Simulation summary

At the r2SCAN + spin-orbit coupling level, Sc5MgCo4 (P4/mmm) shows a magnetization due to electron spin of 0.09 T.
At the SCC-DFTB (tight binding) level, hexagonal diamond Si (P63/mmc) (+4.5% shear strain between [1-100] and [0001]) shows a frequency of the lowest Γ-point optical mode (negative values denote imaginary frequencies) of 125.2 cm^-1.
At the r2SCAN+rVV10 shifted to the HSE06 gap level, CuS2O6F2 (P-1) shows a photon energy at which the direct absorption coefficient reaches 1 μm⁻¹ of 4.18 eV, a theoretical absorption onset relative to the band gap of 0.02 eV, a photon energy at which the direct absorption coefficient reaches 10 μm⁻¹ of 5.04 eV, an α at 589 nm (direct transitions only) of 0.00 per μm and a photovoltaic efficiency limit of a 0.5 μm film from direct optical transitions of 0.0 %.
At the PBEsol level, a (100) slab of Pb6S5Te (C2/m) (10.4-Å-thick slab) shows a surface electron affinity of 3.42 eV.
According to PBEsol, CoAsS (P213) has a frequency of the lowest Γ-point optical mode (negative values denote imaginary frequencies) of 159.8 cm^-1, a κl,avg (300 K) of 31.64 W m-1 K-1 and an average κL at 300 K (isotopically pure) of 31.76 W m-1 K-1.
According to HSE06, Sc4SnN2S (P-6m2) has a theoretical energy gap including spin-orbit interaction of 0.00 eV.
At the r²SCAN level, K2Pu3O8(TeO3)2 (P-1) shows an a-axis hole effective mass of 1.6 m_0.
At the HSE06 level, SrNb2V2O11 (R-3m) shows a theoretical band gap of 3.58 eV. Experiment gives SrNb2V2O11 (Cm) a band gap of 2.01 eV (powder, UV-vis diffuse reflectance).
According to PET-MAD-S 1.6 (machine-learned potential), Ge2Sn2Si3C (Amm2) (remark: doubtful: the cell and its end members may not have kept one structure) has a mixing energy relative to Ge2Si5C and Ge2Sn5C in the Amm2 structure of -5.650 meV per atom.
According to r2SCAN+rVV10, BeGeAs2 (I-42d) has a bulk modulus K of 79 GPa.
According to r2SCAN+rVV10, Na2TlAgCl6 (R3) has an energy separation ΔE to the next valence band of 0.00 eV.
At the r²SCAN level, Mg2NCl (R-3m) shows an EFG tensor eigenvalue Vzz for Mg of 2.00 ×10²¹ V/m², a ηQ(Mg) of 0.00, an abs(CQ) for Mg of 9.63 MHz, a Mg NQR frequency ν_NQR (highest line) of 2.89 MHz, an EFG tensor eigenvalue Vzz for N of 0.96 ×10²¹ V/m² and a ηQ(N) of 0.00.
According to r²SCAN, La5Ir3Ga2 (I213) has a plasma frequency of 1.84 eV, a square root of the mean-square Fermi velocity of 1.66 ×10⁵ m/s and a resistivity–mean free path product (ρλ) of 26.7 ×10⁻¹⁶ Ω m².
At the r2SCAN+U+rVV10 level, Pb2VCl6 (R-3) shows a net magnetization of 0.00 μ_B/atom.
According to r²SCAN, Sr2CuZn4Ga3 (P-4m2) has an energy width ΔE of the hyperbolic window of 0.00 eV and an average interband ε₂ between 800 and 2500 nm of 36.
According to HSE06, Li_i⁰ in ordered Sc0.125In0.875N (C2/m) (32-atom host supercell) has a theoretical width of the largest electronic gap close to EF of 1.240 eV and a theoretical electronic gap between occupied and empty levels of 0.000 eV.
According to r²SCAN, Sm(SeO3)Cl (Pnma) has a Sm root mean square displacement (1D RMSD) at 0 K of 0.035 angstrom, a Se root mean square displacement (1D RMSD) at 0 K of 0.041 angstrom, a Cl root mean square displacement (1D RMSD) at 0 K of 0.069 angstrom and an O root mean square displacement (1D RMSD) at 0 K of 0.067 angstrom.
At the r²SCAN level, Nb5Ge3 (I4/mcm) shows a relative volume increase due to zero-point motion of 0.32 % of volume, an equilibrium volume at 300 K of 16.80 Å³/atom, a density ρ at T = 300 K of 8.43 g cm⁻³, a bulk modulus K0 in the static approximation of 188 GPa, a B(0 K) of 186 GPa and a B(300 K) of 183 GPa. In the lab, it shows a density of 8.55 g/cm³ (W5Si3 type, X-ray density).
According to r2SCAN+rVV10, Si35Ge31Se34 glass (remark: a learned potential made the glass) has a dens. of 3.995 g cm⁻³, a modulus of elasticity of 55.273 GPa, a mean number of nearest neighbours of 3.303, a bond length (mean) of 2.394 angstrom and a formation energy per atom of -0.064 eV/atom.
According to r2SCAN+rVV10, Cs3K3CaBr8 (R-3m) has a hole effective mass in the ab plane of 7.4 m_0 and a hole effective mass along the c axis of 5.4 m_0.
According to r²SCAN, KGaO2 (I-42d) has a hole effective mass (harmonic mean over directions) of 2.117 m_0.
According to DD-RSH-CAM, Cl_i in anatase TiO2 has a (+3/+1) transition level above the valence band of 2.48 eV, a (+3/+1) transition level below the conduction band of 2.17 eV, a (+1/0) donor level above the valence band of 2.98 eV, a (+1/0) donor level below the conduction band of 1.66 eV, a (0/-1) acceptor level above the valence band of 3.07 eV and a (0/-1) acceptor level below the conduction band of 1.58 eV.
At the BEEF-vdW, with its ensemble's spread level, Sc2Al (P63/mmc) shows an E_form of -0.35 eV/atom.
According to PET-MAD-S 1.6+D3(BJ) (machine-learned potential), KMg4P3 (P4/mmm) has a frequency of the lowest Γ-point optical mode (negative values denote imaginary frequencies) of 57.16 cm^-1.
According to r2SCAN shifted to the HSE06 gap, TlPaTiO5 (C2/c) has a refractive index extrapolated to infinite wavelength of 2.04, a high-frequency dielectric constant of 4.16, an index of refraction at 589 nm of 2.09, a birefringence Δn at long wavelengths of 0.060, a birefringence at 589 nm of 0.065 and an Abbe number of 28.
According to optB88-vdW, ScTi2B4 (Immm) has a DOS near EF (about ±0.2 eV) of 0.474 states/eV per atom.
According to r2SCAN with HSE06 band edges, Si_B in gamma-BiB3O6 (4e site (0.32, 0.66, 0.79)) has a spectral width of the emission at T = 300 K (h⁺ capture, initial q = 0) of 0.68 eV.
According to r2SCAN + spin-orbit coupling, CrFePt2 (I-4m2) has a m_orb(Cr) for M ∥ c of 0.068 μB, a local orbital moment on Cr for spin quantisation along the a axis of 0.049 μB and a local orbital moment on Fe for spin quantisation along the a axis of 0.060 μB.
At the r²SCAN level, cubic perovskite BaRuO3 (Pm-3m) (evaluated at temperature T = 300 K) shows a median mean free path Λ of thermal energy carriers of 14 nm, a v_median of heat-carrying phonons of 3.2 km/s and a median heat-carrier lifetime of 5.8 ps.
At the r²SCAN level, SrCa2Sc6O12 (P-3) shows a shortest Sc–O distance of 2.09 angstrom, a shortest Ca–O distance of 2.36 angstrom and a shortest Sr–O distance of 2.64 angstrom.
According to LDA, Ga7AlS8 (P3m1) has a CBM effective mass of 0.60 m_0.
At the PBEsol level, Ti_Hf (16-fold site) in HfCr3 (C2/m) (1-in-9 replacement) shows a DOS near EF (about ±0.4 eV) of 0.806 states/eV per atom.